With r²SCAN's gap plus its shift to 300 K, by r²SCAN's harmonic phonons, and in part a learned potential's expansion of a structure that it relaxed and DFT didn't, we obtain for hexagonal perovskite Ba5Nb4O15 (with r2SCAN cell and atomic positions) a calculated band gap of 2.61 eV. Experiment gives it a band gap of 3.78 eV (powder, diffuse reflectance).
With r²SCAN, we obtain for In3Mg2Zn (Cm, No. 8) a width of hyperbolic range of 0.00 eV and a mean interband ε2 from 800 to 2500 nm of 50.
With r²SCAN+rVV10, we obtain for a-Si0.87Ca0.13O0.877N0.662 (remark: a learned potential made the glass; this method failed its lab check; its conductivities tend to be low) a Allen-Feldman thermal conductivity (600 K) of 1.24 W/(m K).
Calculations on Ga4Pd4Sr3 (I-43m, No. 217) with r²SCAN yield a permittivity at 633 nm (ε1) of -7.8 and a permittivity at 633 nm (ε2) of 7.7.
Calculations on Ca2InO6Ru (C2/m, No. 12) with r²SCAN yield an energy above hull of 28 meV/atom, a cohesive energy of 5.20 eV/atom and a density of 5.30 g/cm³.
Calculations on Nb3CN2 (P21) with MACE-MPA-0 (machine-learned potential) yield a shear modulus (Hill average) of 152.4 GPa, a Young's modulus (Hill average) of 396.6 GPa, a Poisson's ratio (Hill average) of 0.301, a longitudinal speed of sound in a polycrystal of 8.170 km/s, a transverse speed of sound in a polycrystal of 4.355 km/s and an elastic Debye temperature of 651.7 K.
With r²SCAN, we obtain for Ag3As7Sn (P2_1/m, No. 11) a volume of 23.4 Å³/atom.
Calculations on MgCo2V2O8 (C2/m) (at 600 K) with r²SCAN+U yield a frequency below which heat is carried (50%) of 78 cm-1 and a frequency below which heat is carried (90%) of 285 cm-1.
With r²SCAN, we obtain for Y4AgSeS2 (P2/m) a width of hyperbolic range of 0.00 eV and a mean interband ε2 from 800 to 2500 nm of 25.
Calculations on AgAu2Hf (Pmmn, No. 59) with r²SCAN (remark: metallic, and in good metals electrons carry most of the heat) yield a bulk over shear modulus of 3.28, a longitudinal sound speed of 3.72 km/s, a transverse sound speed of 1.73 km/s, a mean sound speed of 1.95 km/s, a Debye temperature of 222 K and a minimum lattice thermal conductivity of 0.58 W/(m K).
Calculations on Br6CoKY (C2, No. 5) with r²SCAN+U+rVV10 shifted to the HSE06 gap yield a refractive index at long wavelengths of 1.80, an electronic permittivity of 3.25, a refractive index at 589 nm of 1.84, a birefringence at long wavelengths of 0.030, a birefringence at 589 nm of 0.036 and a Abbe number of 29.
With HSE, we obtain for Fe2Ge (Pnma, No. 62) a calculated band gap of 0.00 eV.
With r²SCAN+U, we obtain for Bi2Cu3O8 (P2_1/c, No. 14) a plasma frequency of 1.86 eV, a rms Fermi velocity of 2.23 ×10⁵ m/s, a resistivity times mean free path of 33.6 ×10⁻¹⁶ Ω m², a lowest plasma frequency of 1.17 eV, a highest plasma frequency of 2.53 eV and a resistivity times mean free path along best axis of 18.5 ×10⁻¹⁶ Ω m².
With MS2, we obtain for Cs3Rb3Au2Br4 (C2/m) (remark: doubtful: it includes the strain energy of another functional's geometry) a formation energy of -1.29 eV/atom.
Calculations on BiInMoO6 (P-31c, No. 163) with r²SCAN (remark: has imaginary modes) yield a most imaginary phonon frequency of -125 cm-1 and a highest phonon frequency of 742 cm-1.
Calculations on tin at the bismuth position in BiF5 (I4/m, No. 87) with r²SCAN+rVV10 with HSE06 band edges yield a unpaired electrons (charge +1) of 0.00, a unpaired electrons (charge 0) of 1 and a unpaired electrons (charge -1) of 0.00.
With r²SCAN, we obtain for IO6SrY (P-31c, No. 163) a formation energy of -2.08 eV/atom.
Calculations on CaO2SSn (P4mm, No. 99) with r²SCAN yield an energy above hull of 22 meV/atom, a cohesive energy of 4.88 eV/atom, a density of 4.33 g/cm³ and a formation energy with spin-orbit coupling of -2.080 eV/atom.
Calculations on C12La21Mn8Sn7 (Fm-3m, No. 225) with r²SCAN yield a shear modulus of 40.3 GPa, a Young's modulus of 99.4 GPa, a Poisson ratio of 0.23, a density of 6.24 g/cm³, a hydrostatic bulk modulus of 62.4 GPa and a universal anisotropy index of 0.04.
Calculations on B2O12Rb3Ta3 (P-62m, No. 189) with r²SCAN yield a formation energy of -2.85 eV/atom.
Calculations on Co3Ni4Pt (Pmmm, No. 47) with r²SCAN yield a largest atomic moment of 2.10 μB, a size of the spin polarisation at Fermi level of 61 % and a lead of parallel spins over the best other order of 43 meV per magnetic atom.
With r²SCAN, we obtain for Ge3La4Pd (Pmm2, No. 25) a calculated band gap of 0.00 eV.
With r²SCAN+rVV10, we obtain for C12H8AgAsF6N4S (P-1, No. 2) a field gradient Vzz (S) of 15.0 ×10²¹ V/m², a field gradient's asymmetry (S) of 0.43, a quadrupole coupling size (S) of 25.2 MHz and a highest NQR line (S) of 13.0 MHz.
With r²SCAN shifted to the HSE06 gap, we obtain for AlFO4Sr3 (I4/mcm, No. 140) a refractive index at 589 nm (across c) of 1.78 and a refractive index at 589 nm (along c) of 1.77.
With r²SCAN, we obtain for CsF6PdRb (P3m1, No. 156) a volume of 17.5 Å³/atom.
Calculations on FeIn2Mg6Pd5 (C2/m, No. 12) (pair in the far arrangement) with r²SCAN+rVV10 yield a density of states within about 0.4 eV of the Fermi level of 0.375 states/eV per atom, a spin polarisation near the Fermi level of -7.45 %, a net spin moment of the cell of 4.956 μB and a largest spin moment on one atom of 2.841 μB.
With r²SCAN, we obtain for AlCo2W (Fm-3m, No. 225) a shear modulus of 119 GPa and a Young's modulus of 304 GPa.
Calculations on B4Ca (P4/mbm, No. 127) with r²SCAN yield a field gradient Vzz (Ca) of 1.73 ×10²¹ V/m², a field gradient's asymmetry (Ca) of 0.05, a quadrupole coupling size (Ca) of 1.71 MHz and a highest NQR line (Ca) of 0.366 MHz.
With r²SCAN+U, we obtain for CoIrO8Sc2 (Cmmm, No. 65) a vibrational free energy (50 K) of 67 meV/atom, a vibrational free energy (100 K) of 66 meV/atom, a vibrational free energy (200 K) of 58 meV/atom, a vibrational free energy (298 K) of 43 meV/atom, a vibrational free energy (600 K) of -39 meV/atom and a vibrational free energy (1000 K) of -203 meV/atom.
Calculations on Ag2In5Sr (Immm, No. 71) with r²SCAN yield a mean Bader charge (Sr) of 1.42 e, a mean Bader charge (Ag) of -0.65 e and a mean Bader charge (In) of -0.02 e.
With r²SCAN, we obtain for Co6Fe (R-3, No. 148) a magnetisation of 2.16 T and a spin polarisation at Fermi level of -69 %.
Calculations on Cd3Ga2InZr10 (Fmm2, No. 42) with PET-OMat-S (machine-learned potential) yield a formation energy of -0.22 eV/atom.